monoclinic Cu2SiS3, +3.6% strain applied along the [001] axis | r²SCAN | mean atomic volume: 17.7 Å^3/atom
TaNb2VC4 in P3m1 | PET-OMat-S (machine-learned potential) | mean atomic volume: 12.5 Å^3/atom
ordered Ga0.5Al1.5O3 in #2, XPS O 1s signal | HSE06 | core-level binding energy referenced to the VBM: 527.52 eV
ordered In0.2Al0.8Sb in #44, +3% equibiaxial strain in (001) | PBEsol | lowest ω_opt(Γ) (< 0 if imaginary): 43.81 cm⁻¹
Mg2PtCu in #119 | r²SCAN | interband contribution to ε_2 at 3 eV: 9.1 | interband contribution to ε_2 at 5 eV: 5.9
Na6CuCl8 in I4/mmm | r²SCAN | hole effective mass m_h* in the (001) plane: 3.1 m_e
MgY2Ni9 in #160, +1.5% equibiaxial strain in (10-10) | r²SCAN | magnetization M: 0.23 μB per atom
SiBCH glass (atomic ratio Si:B:C:H = 25:58:8:9, density 1.872 g/cm³) | r²SCAN+rVV10 (remark: a learned potential made the glass) | harmonic heat capacity at 100 K: 0.250 J/g·K | harmonic heat capacity at 150 K: 0.459 J/g·K | harmonic heat capacity at 200 K: 0.658 J/g·K | harmonic heat capacity at 250 K: 0.834 J/g·K | harmonic heat capacity at 300 K: 0.980 J/g·K | harmonic heat capacity at 400 K: 1.20 J/g·K
ordered Mg1.75Cd0.25Si in #215, shear strain of +0.75% between the [110] and [001] directions | r²SCAN | average nearest-neighbour interatomic distance: 2.728 Å | shortest bond length from Si to its first coordination sphere: 2.709 Å | longest Si bond length in the first coordination shell: 2.775 Å
MgIr3 in #139, neutral magnesium vacancy, 32-atom supercell | HSEsol | electronic density of states near the Fermi level (within about 0.4 eV): 0.548 states/eV per atom
cubic RuSe2(100) covered by CsCl-type HoMg(100) | r²SCAN+rVV10 | shortest interfacial contact distance: 2.53 Å | interface dipole Δ: -1.63 eV
KLiPuCl6 in #163 | r²SCAN+rVV10 | mean atomic volume: 28.6 Å^3/atom
Y3GaN in Pm-3m, -0.8% uniaxial strain along [001] | r²SCAN+SOC | mean atomic volume: 21.1 Å^3/atom
orthorhombic perovskite NdScO3(100) covered by tetragonal MnAl(001) | r²SCAN+rVV10 (remark: this method failed a lab check: work of separation) | interfacial work of separation: 1.69 J/m^2
Cs3InO3 in #14, 300 K | r²SCAN+rVV10 | lattice thermal conductivity along the a axis: 0.68 W m⁻¹ K⁻¹ | κ_L along b: 0.71 W m⁻¹ K⁻¹ | c-axis lattice thermal conductivity: 0.80 W m⁻¹ K⁻¹
Ba2RhPt3As4 in #115 | r²SCAN | interband contribution to ε_2 at 0.5 eV: 38 | interband contribution to ε_2 at 0.75 eV: 22 | interband contribution to ε_2 at 1 eV: 22 | interband contribution to ε_2 at 1.25 eV: 20 | interband contribution to ε_2 at 1.5 eV: 21 | interband contribution to ε_2 at 2 eV: 9.6
AgInOS in P21/c, on the lattice of AgGaOS | HSE06 | reflectance at 589 nm: 23.25 % | refractive index at 589 nm: 2.822 | optical constant k at λ = 589 nm: 0.315 | refractive index at 193 nm: 2.046 | optical constant k at λ = 193 nm: 1.687
BaAuBi in P63/mmc | r²SCAN+rVV10 | bulk elastic modulus: 47 GPa
Ag(111)–Sr-terminated SrZrO3(010) interface | r²SCAN+rVV10 | interfacial spacing d: 2.68 Å
As2S2O in #5 | rev-vdW-DF2 (remark: doubtful) | length of lattice vector a: 9.962 Å | b lattice parameter: 4.435 Å | c-axis lattice parameter: 5.540 Å | average distance from O to its 2 nearest neighbors: 1.866 Å
Fm-3m SnF3(100) on P213 FeSi(100) | r²SCAN+rVV10 | interfacial work of separation: 0.598 J/m^2 | shortest interfacial contact distance: 1.96 Å | interface dipole Δ: 1.01 eV
TiPd2Cu in Pmmn | r²SCAN | orbital-resolved DOS at E_F for Ti 3d (eV⁻¹ per Ti atom): 1.04 | orbital-resolved DOS at E_F for Pd 4d (eV⁻¹ per Pd atom): 0.14 | orbital-resolved DOS at E_F for Cu 3d (eV⁻¹ per Cu atom): 0.10
MgTa2N4 in #63, beryllium interstitial | a hydrogen-like model (on r²SCAN's band mass) (remark: a hydrogen-like estimate) | donor ionization energy: 0.00 eV | depth of the deepest CTL from the closest band edge: 0.00 eV
zirconium tungstate in #15 | r²SCAN | modulus of elasticity in shear: 44 GPa | E-modulus: 115 GPa
SrZrSO6 in P312 | r²SCAN (remark: without LO-TO splitting) | highest-frequency Γ mode without LO–TO splitting: 753 cm⁻¹
trigonal CaMg2Sb2(0001)/orthorhombic BaCl2(001) heterojunction | r²SCAN+rVV10 with HSE06 band edges | valence band offset ΔE_v (positive if lower in BaCl2): 4.51 eV | conduction band offset ΔE_c (positive if lower in BaCl2): -0.56 eV
CaPb2UO6 in #14, electrons in the conduction band | r²SCAN with spin–orbit coupling (remark: The undoped crystal's own electrons and holes change the coefficient by 10 μV/K or more up to 10¹⁸ per cm³ at 900 K, and the second set's often at heavier doping and lower temperature too. Those values hang on the gap, and on giving electrons and holes the same relaxation time. r2SCAN usually makes a gap too narrow. HSE06 gives these bands a gap of 3.03 eV; The electrons are so heavy that they may hop rather than move in bands, which the calculation assumes) | Seebeck coefficient at 600 K and a carrier concentration of 1e+18 cm⁻³: -821 μV/K | Seebeck coefficient at 600 K and a carrier concentration of 1e+19 cm⁻³: -622 μV/K | Seebeck coefficient at 600 K and a carrier concentration of 1e+20 cm⁻³: -424 μV/K | Seebeck coefficient at 600 K and a carrier concentration of 1e+21 cm⁻³: -221 μV/K
NaAl(CO3)(OH)2 in Imma, at 300 K | r²SCAN | median speed of the phonons responsible for heat conduction along the easiest heat-flow direction: 3.3 km/s | median phonon lifetime (heat-carrying modes, κ_max direction): 1.8 ps
beryllium iodide in #142 | PBE0 (remark: it relaxed far from the starting structure) | mean atomic volume: 37.6 Å^3/atom; vs experiment: volume 33.01 Å³/atom (diffraction)
NdCoSi2 in #63 | r²SCAN | reflectivity (450 nm): 39 % | reflectivity (550 nm): 40 % | reflectivity (633 nm): 40 % | reflectivity (650 nm): 41 %
orthorhombic perovskite potassium niobate | r²SCAN (remark: signs depend on the cell's orientation) | frequency-doubling coefficient d33: 18.6 pm/V | frequency-doubling coefficient d32: 12.4 pm/V | frequency-doubling coefficient d31: 8.31 pm/V
ordered Sr0.25Ca0.75Te in #221 | Meep, on r²SCAN with the gap of HSE06 | wire-grid polarizer extinction ratio at 248 nm: 45.7 dB | pass-axis transmittance of the wire grid at 248 nm: 41 %